Calculated properties

crystal & space group & case & functional & result & experiment \\
\hline
lutetium metaphosphate & Cc & - & r2SCAN & mass density 3.69 g/cm^3; ΔE vs. competing phases 11 meV atom⁻¹; atomization energy per atom 5.79 eV atom⁻¹ & - \\
wurtzite AlP & P63mc & - & HSE06@PBE & calculated band-gap energy 2.67 eV & AlP (zincblende, F-43m): band gap 2.42 eV (300 K, indirect) \\
LiYAl$_2$ & #63 & - & PBE & magnetic moment 0.00 μB/atom & - \\
Ag$_2$BaGeSe$_4$ & #23 & - & HSE06 & calculated band-gap energy 1.02 eV & band gap 1.57 eV (orthorhombic) \\
InP & - & (111) plane strained biaxially by +1.5%, remaining dimensions unchanged & HSE06@PBE & calculated band-gap energy 1.10 eV & unstrained InP (zincblende, F-43m): band gap 1.42 eV \\
ZnO & #216 & - & PET-OMat-S (machine-learned potential) & volume 12.4 A^3/atom & ZnO (P63mc): volume 11.90 Å³/atom (293 K, diffraction) \\
Au$_3$TaTe$_4$ & #215 & temperature: 300 & derived from AMSET without the carriers' screening of phonons (r2SCAN's bands fitted to HSE06's, with spin-orbit coupling), and from the phonons' Boltzmann equation (r2SCAN) & peak n-type ZT at 300 K with the calculated lattice thermal conductivity 0.41 & - \\
corundum-type Ga$_2$O$_3$ & - & P = 12 GPa & PBEsol & Hill shear modulus 107.9 GPa; VRH-averaged elastic modulus E 285.7 GPa; elastic stiffness coefficient c$_{11}$ 451.3 GPa; elastic stiffness coefficient c$_{12}$ 222.7 GPa; elastic stiffness coefficient c$_{13}$ 179.1 GPa & Ga2O3 (R-3c): Young's modulus 283.4 GPa (film, (0001) face, nanoindentation); Ga2O3 (β, C2/m) at ambient pressure: shear modulus 88 GPa (298 K, Voigt average of measured single-crystal stiffnesses) \\
CdZn2Te3 & I-4m2 & - & HSE06@PBE & calculated band-gap energy 1.86 eV & - \\
damiaoite (PtIn$_2$) & - & - & PBE & volume 23.0 A^3/atom & volume 21.37 Å³/atom (diffraction) \\
SnMoF$_6$ & #148 & - & r2SCAN+U & E$_{form}$ -2.57 eV atom⁻¹ & - \\
CsLiH$_4$SO$_5$ & #8 & -1.5% equibiaxial strain in (001) & PBE & conduction-band effective mass 1.11 m_e & - \\
CdO & #225 & - & PET-OMAD-S (machine-learned potential) & volume 13.0 A^3/atom & volume 12.94 Å³/atom (diffraction) \\
NbFeAs & #216 & - & LDA & lowest optical phonon frequency at Γ (imaginary shown as negative) 238.1 1/cm & - \\
chalcopyrite LiInTe$_2$ & #122 & - & r2SCAN & electronic part of the relative permittivity (ε$_{el}$) 6.44 & - \\
NbPdSi & Pnma & - & r2SCAN & bulk modulus K 209 GPa & - \\